Simulation summary

According to r²SCAN+rVV10, monoclinic C6H16Ag2Cl4N2 (No. 14) has an electrons per atom (filled shells, Ag 4d) of 9.9, a band centre from the valence band top (filled shells, Ag 4d) of -1.90 eV, an electrons per atom (filled shells, C 2p) of 2.9, a band centre from the valence band top (filled shells, C 2p) of -5.50 eV, an electrons per atom (filled shells, N 2p) of 3.5 and a band centre from the valence band top (filled shells, N 2p) of -8.09 eV.
At the DFT-HSE06 level, monoclinic KAgMnCl4 (potassium silver manganese chloride) (No. 11) shows a calculated band gap of 4.46 eV.
At the r²SCAN+rVV10 level, orthorhombic BaB2Se4 (No. 66) shows an energy above hull of 16 meV/atom, a cohesive energy of 4.51 eV/atom and a density of 4.63 g/cm³.
At the r²SCAN+SOC level, free carriers (electrons) in monoclinic Ge2OF2 (No. 12) shows a Seebeck coefficient at 900 K (doping 1e+18 per cm³) of -778 μV/K, a Seebeck coefficient at 900 K (doping 1e+19 per cm³) of -580 μV/K, a Seebeck coefficient at 900 K (doping 1e+20 per cm³) of -382 μV/K and a Seebeck coefficient at 900 K (doping 1e+21 per cm³) of -190 μV/K.
At the r²SCAN+D3(BJ) level, monoclinic Hf3TiO8 (hafnium titanium oxide) (No. 12) (-2.4% biaxial strain in the (001) plane, other dimensions held) shows an energy relative to the unstrained cell of 23.67 meV/atom and a mean in-plane stress, positive in tension of -13.39 GPa.
At the r²SCAN+DMFT at 600 K level, rhombohedral MgTi2O4 (magnesium titanium oxide) (No. 160) shows a magnetic ions' share of the states at the poorer edge of the gap by DMFT, taken as 0 if there is no gap or a wide band sets it of 0.00 %.
At the DFT-r2SCAN level, triclinic CuRu2P4O14 (No. 2) (at 600 K) shows a cubic forces at classical thermal displacements percent of harmonic of 19, a four phonon percent of heat carrying phonons scattering of 34 and a tunnelling percent of conductivity of 28.
At the DFT-r2SCAN level, trigonal Ba2CuTaS6 (barium copper tantalum sulfide) (No. 164) shows a states at the Fermi level per eV per atom of its element (Ba 5d) of 0.066, a states at the Fermi level per eV per atom of its element (Cu 3d) of 0.53, a states at the Fermi level per eV per atom of its element (Ta 5d) of 0.16 and a states at the Fermi level per eV per atom of its element (S 3p) of 0.33.
According to DFT-r2SCAN, hexagonal Mn3Fe3Ge2 (manganese iron germanide) (No. 187) has a field gradient Vzz (Mn) of 3.80 ×10²¹ V/m², a field gradient's asymmetry (Mn) of 0.33, a quadrupole coupling size (Mn) of 30.3 MHz, a highest NQR line (Mn) of 8.91 MHz, a field gradient Vzz (Fe) of -3.67 ×10²¹ V/m² and a field gradient's asymmetry (Fe) of 0.18.
According to DFT-r2SCAN, tetragonal Ru-Rh-Al compound Ru4RhAl5 (No. 123) (remark: metallic, and in good metals electrons carry most of the heat) has an electronic thermal conductivity by Wiedemann Franz at 300 K of 81 W/(m K), a bulk over shear modulus of 1.87, a longitudinal sound speed of 6.85 km/s, a transverse sound speed of 3.83 km/s, a mean sound speed of 4.26 km/s, a Debye temperature of 537 K and a minimum lattice thermal conductivity of 1.4 W/(m K).
At the DFT-PBEsol level, tetragonal Cr-Fe-Ru compound CrFe2Ru (No. 139) (remark: doubtful) shows a volume of 11.3 Å³ per atom.
According to rSCAN, rhombohedral Sr-Pb compound SrPb3 (No. 166) has a density of states within about 0.4 eV of the Fermi level of 0.472 states/eV per atom.
According to DFT-HSE06, trigonal NbTa2Se4S2 (No. 156) has a sizes of the largest moments within atomic spheres (Nb) of 0.52 μB and a sizes of the largest moments within atomic spheres (Ta) of 0.46 μB.
At the DFT-r2SCAN level, rhombohedral Zr6NS (No. 155) shows a shear modulus of 49.0 GPa, a Young's modulus of 130 GPa, a Poisson ratio of 0.33, a density of 6.14 g/cm³, a hydrostatic bulk modulus of 125 GPa and a universal anisotropy index of 0.26.
According to r²SCAN+rVV10, monoclinic RbHgInCl4 (rubidium mercury indium chloride) (No. 11) has a formation energy of -1.42 eV per atom.
According to DFT-r2SCAN, rhombohedral Mn-Ru-Pt-Ga compound MnRuPtGa (No. 160) has a magnetic moment of 0.00 μB per atom.
According to DFT-r2SCAN, the (10-11) facet of trigonal MgZnSnF6 (magnesium zinc tin fluoride) (No. 149) (top layer F, then F and Zn, from the bulk band edges) has a surface ionization energy of 6.86 eV.
According to r²SCAN-L, tetragonal BaSr2SnN (barium strontium tin nitride) (No. 123) has a density of states within about 0.2 eV of the Fermi level of 1.079 states/eV per atom.
At the DFT-r2SCAN level, Cu7Ti10S20 (Cm) shows a mean Bader basin volume (Cu) of 13.5 Å³, a mean Bader basin volume (Ti) of 9.1 Å³ and a mean Bader basin volume (S) of 23.0 Å³.
According to DFT-r2SCAN, tetragonal ZnIn2SnP4 (zinc indium tin phosphide) (No. 82) has an electronic permittivity by r2SCAN of 10.15.
According to DFT-r2SCAN, orthorhombic Pr-Cu-Sn compound Pr3Cu4Sn4 (No. 71) has an elastic constant (C11) of 154 GPa, an elastic constant (C12) of 60.2 GPa, an elastic constant (C13) of 46.8 GPa, an elastic constant (C22) of 138 GPa, an elastic constant (C23) of 35.8 GPa and an elastic constant (C33) of 159 GPa.
According to DFT-r2SCAN, the (010) facet of monoclinic barium hexahydroxocuprate(II) (No. 14) (top layer H, then half a plane of O4H2 and BaH) has an empty surface states below conduction bottom of 0.97 eV and a tensile surface stress averaged over directions of 0.3 N/m.
According to DFT-r2SCAN, rhombohedral BiMg2RhO6 (bismuth magnesium rhodium oxide) (No. 146) has an elastic constant (C15) of 2.4 GPa.
According to DFT-r2SCAN, hexagonal Zn-Ga-Al compound ZnGa3Al3 (No. 176) has a width of hyperbolic range of 0.00 eV and a mean interband ε2 from 800 to 2500 nm of 99.
According to DFT-PBEsol, monoclinic Sr2CdPbTe4 (strontium cadmium lead telluride) (No. 10) has a lowest optical phonon at the zone centre (negative if imaginary) of 29.99 cm⁻¹.
At the DFT-r2SCAN level, tetragonal V-Cu-Au compound VCu4Au5 (No. 123) shows a field gradient Vzz (V) of -0.58 ×10²¹ V/m², a field gradient's asymmetry (V) of 0.00, a quadrupole coupling size (V) of 0.726 MHz and a highest NQR line (V) of 0.156 MHz.
In experiments on Ca2CuO2Cl2 (I4/mmm), the Néel temperature is 247 K (by neutron diffraction, on a single crystal) and the highest magnon energy is 320 meV (at 15 K, by resonant inelastic x-ray scattering, on a single crystal). According to DFT-r2SCAN, tetragonal calcium copper oxychloride (No. 139) has a Neel temperature of 235 K, a mean field temperature of 458 K, a Curie Weiss temperature of -269 K, a magnon bandwidth of 517 meV and a fastest magnon speed of 170 km/s.
According to DFT-r2SCAN, hexagonal Sc-Mg-Zn compound ScMgZn2 (No. 194) has a quadrupole coupling size (Mg) of 7.76 MHz, a highest NQR line (Mg) of 2.33 MHz, a field gradient Vzz (Zn) of -1.28 ×10²¹ V/m², a field gradient's asymmetry (Zn) of 0.00, a quadrupole coupling size (Zn) of 3.78 MHz and a highest NQR line (Zn) of 1.13 MHz.
According to DFT-r2SCAN, rhombohedral LuCuO2 (lutetium copper oxide) (No. 166) (remark: doubtful) has a hole mass (harmonic mean over directions) of 2.253 m_e.
According to DFT (LDA), monoclinic lanthanum disilicate (No. 12) (remark: doubtful) has a hole mass (harmonic mean over directions) of 1.263 m_e.
According to r²SCAN+rVV10, orthorhombic KEuI3 (potassium europium iodide) (No. 63) has a calculated least direct gap of 1.04 eV and a calculated band gap with spin-orbit coupling of 0.75 eV.
According to DFT-HSE06, the (010) facet of orthorhombic MnFeGe (manganese iron germanide) (No. 59) (9.4 Å film) has a density of states within about 0.2 eV of the Fermi level of 0.342 states/eV per atom, a spin polarisation near the Fermi level of -3.47 % and a largest spin moment on one atom of 4.234 μB.